Simulation summary

compound, space group, case, theory, remark, result, experiment
rhombohedral AgBr₃, R3̄m, -, PBEsol0, -, volume 30 Å³/atom, -
trigonal WBSe₃, P3̄m1, -, rev-vdW-DF2, -, density 7.48 g/cm³; energy above competing phases 12 meV/atom, -
InGaZnO4, P2/m, "N on O's site next to a vacancy of O, an ordered alloy", HSE06 hybrid DFT, -, net spin moment (charge +2) 1 μB; net spin moment (charge +1) 0 μB; net spin moment (charge -1) 0 μB, -
In2Ga3P2As3, Imm2, -, r2SCAN meta-GGA, -, computed band gap 0.7 eV, -
MoPtGe, Pnma, -, SCAN+rVV10, -, density of states within about 0.4 eV of the Fermi level 0.658 states/eV per atom, -
Rb4SSe, P4/mmm, -, GGA-PBEsol, -, lowest optical phonon at the zone centre (negative if imaginary) 48.03 cm⁻¹; mean electronic relative permittivity 3.341; long-wavelength refractive index (mean over directions) 1.828; birefringence (extraordinary less ordinary index) 0.001, -
orthorhombic La₅Ag₂Ga₂, Cmce, -, r2SCAN meta-GGA, -, mean Bader charge (La) 1.20 e; mean Bader charge (Ag) -1.48 e; mean Bader charge (Ga) -1.51 e, -
monoclinic ordered Na₀.₅Li₀.₅PrTe₂, P2/m, -, r2SCAN+rVV10, -, formation energy -1.5 eV/atom, -
cubic Cs₂CdFe(CN)₆, Fm3̄m, free carriers (electrons), r2SCAN+SOC, -, Seebeck coefficient at 300 K (doping 1e+18 per cm³) -740 μV/K; Seebeck coefficient at 300 K (doping 1e+19 per cm³) -541 μV/K; Seebeck coefficient at 300 K (doping 1e+20 per cm³) -343 μV/K; Seebeck coefficient at 300 K (doping 1e+21 per cm³) -146 μV/K, -
Mn5Si3-type Ti₅Si₃, -, -, HSE06 hybrid DFT, -, isotropic shear modulus 111 GPa; isotropic Young's modulus 269 GPa; isotropic Poisson's ratio 0.215; elastic constant C11 320 GPa; elastic constant C12 122 GPa; elastic constant C13 56.0 GPa, "shear modulus 96 GPa (single crystal, Hill average of elastic constants measured by resonance), Young's modulus 235 GPa (polycrystal, nanoindentation at 50 mN), Poisson's ratio 0.22 (hexagonal D88 (Mn5Si3 type), single crystal, derived from measured single-crystal elastic constants), C11 285 GPa (hexagonal Ti5Si3, 298 K), C12 106 GPa (single crystal, rectangular parallelepiped resonance), C13 53 GPa"
tetragonal SrLaIn₆, P4/mmm, -, r2SCAN meta-GGA, -, states at the Fermi level 0.56 per eV per atom, -
hexagonal La2O3, P-3m1, Hf on La's site next to Si on La's site, PBE0, the host may rearrange around Hf_La–Si_La(0), transition level above valence band (+2/0) 4.85 eV, -
amorphous Si₀.₅₁Mg₀.₄Ta₀.₀₉O₁.₆₄₅, -, -, a learned potential, -, density 3.161 g/cm³; number density 75.542 atoms/nm³; mean coordination of the cations 4.453, -
Ba2CoPdN, P4/mmm, -, r2SCAN meta-GGA, -, states at the Fermi level per eV per atom of its element (Ba 5d) 0.28; states at the Fermi level per eV per atom of its element (Co 3d) 0.39; states at the Fermi level per eV per atom of its element (Pd 4d) 0.26; states at the Fermi level per eV per atom of its element (N 2p) 0.004, -
hexagonal V₄C₂PS, P6̄m2, -, PET-OMAD-S (machine-learned potential), -, volume 11 Å³/atom, -
triclinic NaBiP₂S₆, P1, -, r2SCAN meta-GGA, -, energy above hull 0.0 meV/atom; cohesive energy 3.36 eV/atom; density 3.55 g/cm³; formation energy with spin-orbit coupling -0.544 eV/atom, -